Computed values

| Compound | Space group | System | Theory | Remark | Result | expt. |
|---|---|---|---|---|---|---|
| ThVN3 | Ima2 | - | r2SCAN meta-GGA | - | theoretical density 9.11 g/cm^3; crystal binding energy relative to isolated atoms 6.48 eV per atom | - |
| Na3NbSbO2(PO4)3 | Cc | - | BEEF-vdW | - | net magnetization 0.00 μB per atom | - |
| Ga2S3 | R-3c | - | DFT (PBEsol) | - | elastic constant C33 157.9 GPa; elastic constant C44 21.69 GPa; Voigt-Reuss-Hill Poisson ratio ν_VRH 0.348; vL (polycrystal) 5.615 km s⁻¹; aggregate shear-wave velocity VS 2.709 km s⁻¹; elastic Debye temperature θD 346.4 K | - |
| Hf4Os2Ir5Ge6 | I4/mmm | - | r2SCAN meta-GGA | - | ΔHf -0.69 eV per atom | - |
| MgPdF6 | R-3 | temperature: 300 | Boltzmann equation in PET-MAD, on a structure that the potential relaxed and DFT didn't | - | average κL at 300 K (MLIP, BTE) 9.63 W/(m·K); MLIP-BTE lattice thermal conductivity κL in the best-conducting direction at 300 K 11.96 W/(m·K); lowest principal lattice thermal conductivity (LTC) at 300 K from a phonon BTE calculation with a machine learning potential (MLP) 8.47 W/(m·K); highest-to-lowest directional ratio of lattice thermal conductivity κl at 300 K obtained by solving the BTE with a machine learning potential (MLP) 1.41; κL,avg (300 K, isotopically pure, BTE, MLIP) 9.70 W/(m·K); average phonon broadening relative to mode frequency at 300 K from the BTE with a machine-learning force field 1.9 % | - |
| zircon-type LuPO4 | - | at 6 gigapascals | DFT (PBEsol) | - | volume change -3.486 % | - |
| cubic Laves phase LaAl2 | Fd-3m | - | DFT (PBEsol) | - | cell parameter a 8.059 Å; theoretical density 4.896 g/cm^3; mean nearest-neighbour distance 3.013 Å | a = 8.149 Å (powder XRD), density 4.74 g/cm³ (X-ray density) |
| LiCa | Pm-3m | - | r2SCAN meta-GGA | - | volume per atom 32.1 Å3/atom | - |
| TlMgBr3 | R-3 | - | r2SCAN+rVV10 | - | theoretical density 4.92 g/cm^3; energy relative to competing phases 64 meV/atom; crystal binding energy relative to isolated atoms 3.08 eV per atom | - |
| HfZr2TiN4 | P4/mmm | - | RPBE | - | electronic density of states near the Fermi level (within about 0.2 eV) 0.403 states/eV per atom | - |
| Ti3Si | Pm-3m | - | DFT (PBE) | - | theoretical bandgap 0.00 eV | - |
| CsYO2 | P63/mmc | - | r2SCAN meta-GGA | without LO-TO splitting | ω_max(Γ) 497 cm^-1 | - |
| ScRh2Al | Fm-3m | - | r2SCAN meta-GGA | - | ΔHf -1.16 eV per atom | - |
| Na4MgZn3As4 | I-42m | - | PET-OMAD-S (machine-learned potential) | - | aggregate shear-wave velocity VS 2.300 km s⁻¹; elastic Debye temperature θD 277.3 K | - |
| Mn5Ge3 | P63/mcm | - | r2SCAN meta-GGA | - | volume per atom 14.0 Å3/atom | - |
| YOBr3 | P21 | - | r2SCAN+rVV10 | - | theoretical density 4.65 g/cm^3; energy relative to competing phases 24 meV/atom; crystal binding energy relative to isolated atoms 4.26 eV per atom | - |